Computed values

orthorhombic TaCs3Se3Te in Cmc21, orthorhombic
functional: HSE12s
theoretical electronic band gap: 2.81 eV

monoclinic WCaSr2O6 in P21/c, monoclinic, element: O, face: (1 0 -1)
functional: DFT (r2SCAN)
formation energy of a surface O vacancy: 4.49 eV

tetragonal SnIn2Se in I-42d, tetragonal
functional: r²SCAN+rVV10
vib. free energy (50 K): 20 meV atom⁻¹
vib. free energy (100 K): 12 meV atom⁻¹
vib. free energy (200 K): -17 meV atom⁻¹
vib. free energy (298 K): -58 meV atom⁻¹
vib. free energy (600 K): -226 meV atom⁻¹
vib. free energy (1000 K): -510 meV atom⁻¹

monoclinic ZnAg2GeS4 in Pc, monoclinic, temperature: 600, bands: hse06, carriers: electrons, doping: 19
functional: r²SCAN's bands fitted to HSE06's (with spin-orbit coupling)
input bandgap (HSE06+SOC): 2.29 eV

rhombohedral VYN2 in R-3m, rhombohedral
functional: PBEsol+DMFT
largest screened d-shell local moment in the paramagnetic phase: 0.677 μ_B
maximum instantaneous local moment of a d shell: 1.841 μ_B
mass enhancement m*/m: 1.796

Al2TeSe4 in I4/m, at 1.5 GPa
functional: DFT-LDA
mean atomic volume: 23.2 Å^3/atom

Fm-3m LiBr (100)/I-42d CuInS2 (110) interface, coincidence cell 2
functional: r²SCAN+rVV10
separation work: 0.397 J/m^2
shortest interatomic distance across the interface: 2.48 Å
interface dipole: -0.458 eV

monoclinic Ti5TlSe8 in C2/m, monoclinic
functional: DFT (r2SCAN)
total spin magnetic moment with spin-orbit coupling: 4.13 μB per formula unit

Ca3ZrSi2O9 in P21/c
functional: PBE0
formation energy: -3.27 eV atom⁻¹

GdSi on GaN(10-10)
functional: DFT (r2SCAN)
specific interfacial energy: 0.63 J/m^2

In2RuI8 in C2/m
functional: r²SCAN+rVV10
average Bader volume of In: 21.7 Å³
average Bader volume of Ru: 16.9 Å³
average Bader volume of I: 45.9 Å³

tetragonal Ni6FeSb in P4/mmm, tetragonal
functional: DFT (r2SCAN)
free-carrier plasma frequency: 1.79 eV
√⟨v_F²⟩: 1.33 ×10⁵ m/s
product of resistivity and mean free path: 24.0 ×10⁻¹⁶ Ω m²
lowest plasma frequency ωp: 1.19 eV
maximum plasma frequency: 2.03 eV
ρλ product along the best axis: 18.9 ×10⁻¹⁶ Ω m²

orthorhombic In3Sc2 in Fdd2, orthorhombic
functional: DFT (r2SCAN)
interband imaginary permittivity ε″ at 0.5 eV: 69
interband imaginary permittivity ε″ at 0.75 eV: 48
interband imaginary permittivity ε″ at 1 eV: 40
interband imaginary permittivity ε″ at 1.25 eV: 30
interband imaginary permittivity ε″ at 1.5 eV: 26
interband imaginary permittivity ε″ at 2 eV: 17

glassy Se62Ge38
functional: r²SCAN+rVV10
remark: a learned potential made the glass; this method failed its lab check; its conductivities tend to be low
harmonic (Allen-Feldman) thermal conductivity at 600 K: 0.179 W/m·K

monoclinic RhBa6N in C2/m, monoclinic
functional: r²SCAN+rVV10
elastic constant C44: 5.8 GPa
elastic constant C55: 12.4 GPa
elastic constant C66: 6.2 GPa
elastic constant C15: -0.4 GPa
elastic constant C25: -0.8 GPa
elastic constant C35: 2.3 GPa

monoclinic Zn11CuSc in C2/m, monoclinic
functional: DFT (r2SCAN)
interband imaginary permittivity ε″ at 3 eV: 23
interband imaginary permittivity ε″ at 5 eV: 4.6

Zr2Pt2GaAl in P-6m2, +6.75% shear strain between [1-100] and [0001]
functional: LAK
N(E) within ~0.2 eV of EF: 0.582 states/eV per atom

Ca4SiN4 in P21/c, (100) surface, ending in Ca over N
functional: DFT (r2SCAN)
occupied surface-state energy referenced to the valence band top: 0.24 eV
bulk CBM minus lowest unoccupied surface-state energy: 0.49 eV
direction-averaged surface stress (tensile positive): 1.7 N/m

trigonal Ga2Mn2Si in P-3m1, trigonal
functional: DFT (r2SCAN)
ħω_p (intraband, unscreened): 4.48 eV
minimum Drude plasma frequency over polarization directions: 3.60 eV
lowest volume plasmon energy Ep: 18.09 eV
fraction of incident sunlight absorbed by an opaque specimen: 46 %
visible transmittance T_vis at a film thickness of 10 nm: 26 %
spectral extent of optical hyperbolicity: 0.00 eV

orthorhombic ZnMg3O4 in Pmmm, orthorhombic, n-type carriers
functional: r²SCAN+SOC
maximum PF/τ at 300 K: 2.4 ×10¹⁰ W/(m K² s)
maximum PF/τ at 600 K: 6.7 ×10¹⁰ W/(m K² s)
maximum PF/τ at 900 K: 12 ×10¹⁰ W/(m K² s)

rhombohedral In2CaGeCl6 in R3, rhombohedral
functional: hybrid DFT (HSE06)
ρ: 3.080 g/cm^3
average nearest-neighbor distance: 2.790 Å
unit cell dimension a: 7.494 Å
lattice constant c: 18.46 Å
average distance from the Ge site to its 6 nearest neighbors: 2.676 Å

monoclinic WIn4O5 in P21/c, monoclinic
functional: DFT (r2SCAN)
formation energy: -1.52 eV atom⁻¹

triclinic C18H22CuN4O8 in P-1, triclinic
functional: hybrid DFT (HSE06)
theoretical electronic band gap: 3.70 eV

triclinic VO2 in P-1, triclinic, evaluated at temperature T = 600 K
functional: r²SCAN+U
a-axis lattice thermal conductivity: 2.2 W/m·K
LTC along the b-axis: 3.0 W/m·K
κL along c: 2.7 W/m·K

orthorhombic SnHgCu2Se2S2 in Fmm2, orthorhombic
functional: DFT (r2SCAN)
remark: without LO-TO splitting
highest Γ-point phonon frequency: 312 cm-1

TiB12 in Fm-3m
functional: PBEsol+DMFT
largest screened d-shell local moment in the paramagnetic phase: 0.106 μ_B
maximum instantaneous local moment of a d shell: 1.520 μ_B
mass enhancement m*/m: 1.116

AgZr2S4 in Fd-3m
functional: DFT (r2SCAN)
elastic constant C11: 102 GPa
elastic constant C12: 71.4 GPa
elastic constant C44: 24.5 GPa

3R β-CuCNS in R3m, +2% uniaxial strain along [11-20]
functional: r²SCAN+D4
remark: without LO-TO splitting
highest Γ-point phonon frequency: 2205 cm-1
measured: unstrained CuCNS (3-layer polytype, R3m): highest zone-centre phonon 2173 cm⁻¹ (powder, Raman)

wurtzite BeO, F on the O site (FO)
functional: hybrid DFT (HSE06)
(-1/+1) transition level above the valence band: 7.81 eV
(-1/+1) transition level below the conduction band: 1.77 eV

Fe3GaGe2 in P6/mmm, double counting: fixed, kelvin: 600
functional: r²SCAN+DMFT at 600 K with a fixed double counting, paramagnetic
Eg (DMFT, paramagnetic): 0.0 eV
maximum single-axis long-lived local moment of the paramagnetic phase from DMFT: 1.22 μ_B
largest equal-time local moment along one axis in DMFT: 2.03 μ_B

hexagonal GaAuSc in P-62m, hexagonal
functional: PET-OMat-S (machine-learned potential)
formation energy: -0.74 eV atom⁻¹

Rb4AgNp3O12 in Im-3m
functional: r²SCAN+U
mean atomic volume: 16.0 Å^3/atom